Formula, Symmetry, System, experiment, Functional, Remark, Atomic volume [Å3/atom]
C24H12Cl4N4O2S8, P-1, at 2 GPa, "C24H12Cl4N4O2S8 (P-1) at ambient pressure: volume = 13.26 Å³/atom (293 K, diffraction)", HSE06+D3(BJ), -, 11.4
ScInN2, P-4m2, uniaxial [001] strain of +0.75%, -, SevenNet-l3i5 (machine-learned potential), -, 15.3
In2CoNiSn2, R3m, -, -, MACE-MPA-0 (machine-learned potential), -, 19.9
Rh2Ir, P-3m1, -, -, r2SCAN, -, 13.9
Mo6PtRh, Pm-3, -, -, PBEsol, -, 15.1
TiMo, Fd-3m, -, -, OFR2, -, 15.7
NaLi2TiF8, P2/m, -, -, r2SCAN, -, 11.6
Pb0.233Sc0.767S, Cm, randomly mixed alloy, -, r2SCAN+rVV10, "The cell didn't keep the structure that is given, since its atoms moved up to 2.8 Å from their sites, the atoms of one kind of site moved 0.88 Å together and it was strained by 17%, so its values are those of a distorted form", 21.7
Pb4SSeTe2, P3m1, -, -, r2SCAN+SOC, -, 39.4
Ag2HgSnS2Se2, C2, -, -, r2SCAN+D3(BJ), -, 25.8
Li2CdHfF8, I-4, -, -, r2SCAN, -, 11.2
MgTaPd6, P4/mmm, -, -, r2SCAN, -, 15.2